(110) Au₈Ir surface (space group I4/mmm, #139), 6.1 Å thick film; r2SCAN; density of states within about 0.2 eV of the Fermi level: 0.568 states/eV per atom
GaZnHf₄N₂ (space group P6̄m2, #187), +2% axial strain in the [112̄0] direction; r2SCAN; density of states within about 0.2 eV of the Fermi level: 0.290 states/eV per atom; energy relative to the unstrained cell: 4.577 meV/atom; uniaxial stress, positive in tension: 4.843 GPa
ScNiPdIn (space group F-43m); optB88-vdW; density of states within about 0.2 eV of the Fermi level: 0.579 states/eV per atom; mean Fermi velocity: 5.439 10⁵ m/s
ZnIr₂Zr (space group P4/mmm, #123); LAK; density of states within about 0.2 eV of the Fermi level: 0.223 states/eV per atom
Cd₂CaSr (space group Fm3̄m, #225); HSE06; density of states within about 0.2 eV of the Fermi level: 0.578 states/eV per atom; mean Fermi velocity: 8.173 10⁵ m/s; shear modulus (Hill average): 17.45 GPa; Young's modulus (Hill average): 43.18 GPa; elastic constant C11: 42.05 GPa; elastic constant C12: 20.03 GPa
Sn₃ScMg₂ (space group Cmmm, #65); LDA; density of states within about 0.2 eV of the Fermi level: 0.468 states/eV per atom
RhPt2Zn (space group Cmmm), -4.5% biaxial strain in the (001) plane; r2SCAN (remark: doubtful); density of states within about 0.2 eV of the Fermi level: 0.737 states/eV per atom
(112̄0) Al₃CuCo surface (space group R3m, #160), 4.1 Å thick film; PBEsol; density of states within about 0.2 eV of the Fermi level: 0.704 states/eV per atom; spin polarisation near the Fermi level: -49.34 %; largest spin moment on one atom: 1.603 μB
bcc Nb; PBEsol; density of states within about 0.2 eV of the Fermi level: 1.509 states/eV per atom; mean Fermi velocity: 5.678 10⁵ m/s; Drude plasma energy (mean over directions): 9.438 eV; resistivity times mean free path, ρλ (mean over directions): 3.823 10⁻¹⁶ Ω m² [lab value: plasma energy 7.91 eV (from infrared Drude fit, optical), product of resistivity and mean free path 3.72 10⁻¹⁶ Ω m² (the material constant of Mayadas et al.)]
BaAg2Ge2 (space group I4/mmm), +2.4% uniaxial strain along [100]; r2SCAN; density of states within about 0.2 eV of the Fermi level: 0.364 states/eV per atom; energy relative to the unstrained cell: 3.210 meV/atom; uniaxial stress, positive in tension: 1.988 GPa
PtCoMnHf (space group Pmmm, #47), biaxial ε∥ = -1%, (001) plane; r2SCAN-L; density of states within about 0.2 eV of the Fermi level: 0.471 states/eV per atom; mean Fermi velocity: 4.061 10⁵ m/s; spin polarisation near the Fermi level: -75.59 %; largest spin moment on one atom: 3.280 μB
In2Te (space group Fmm2), +3.6% shear strain between [100] and [010]; LDA; density of states within about 0.2 eV of the Fermi level: 0.366 states/eV per atom; mean Fermi velocity: 7.756 10⁵ m/s; energy relative to the unstrained cell: 3.463 meV/atom; shear stress: 1.045 GPa
In₂GaP₂Bi (space group Cm, #8); HSE06; density of states within about 0.2 eV of the Fermi level: 0.016 states/eV per atom
Co₄MgCa (space group F4̄3m, #216), +1.5% axial strain in the [001] direction; PBEsol; density of states within about 0.2 eV of the Fermi level: 1.216 states/eV per atom; spin polarisation near the Fermi level: -73.79 %; largest spin moment on one atom: 1.484 μB; magnetocrystalline anisotropy (positive for an easy axis): 0.024 meV/atom; magnetocrystalline anisotropy per volume (positive for an easy axis): 0.280 MJ/m³; orbital moment of the most magnetic element: 0.096 μB
AlGaZn₂La (space group Imm2, #44); WC; density of states within about 0.2 eV of the Fermi level: 0.292 states/eV per atom
LaMg₅Ba₄ (space group P4/mmm, #123); PBEsol (remark: doubtful); density of states within about 0.2 eV of the Fermi level: 0.991 states/eV per atom
(101̄0) AuZr₃Hf₃Sb₂ surface (space group P6̄2m, #189), 6.7 Å thick film; r2SCAN; density of states within about 0.2 eV of the Fermi level: 1.291 states/eV per atom
Hf6Fe5Ni (space group Immm), (001) surface, 6.6 Å film; r2SCAN; density of states within about 0.2 eV of the Fermi level: 0.767 states/eV per atom; spin polarisation near the Fermi level: -36.05 %; largest spin moment on one atom: 2.357 μB
Ti₂HfInN₄ (space group P2/m, #10); PBEsol; density of states within about 0.2 eV of the Fermi level: 0.464 states/eV per atom
Rh₂ScYbTe₂ (space group P4̄m2, #115), biaxially strained by +1% in the (001) plane, cell otherwise fixed; r2SCAN (remark: doubtful: two programs disagree under PBEsol); density of states within about 0.2 eV of the Fermi level: 0.547 states/eV per atom; energy relative to the unstrained cell: 2.906 meV/atom
HfTeSe (space group C2/m, #12), external pressure of 6 GPa; rev-vdW-DF2; density of states within about 0.2 eV of the Fermi level: 0.215 states/eV per atom
Pd₃CuSr₂P₄ (space group P4̄m2, #115), biaxial ε∥ = -1.5%, (001) plane; LDA (remark: doubtful); density of states within about 0.2 eV of the Fermi level: 0.334 states/eV per atom
Sn₄CdSe₅, (001) film, approximately 15 Å thick, {100} in cubic notation, with tellurium replacing the outermost selenium; LDA; density of states within about 0.2 eV of the Fermi level: 0.304 states/eV per atom
Ti₂Fe₂Rh₂SiAl (space group P4̄m2, #115); r2SCAN; density of states within about 0.2 eV of the Fermi level: 0.405 states/eV per atom; spin polarisation near the Fermi level: 99.63 %; largest spin moment on one atom: 0.893 μB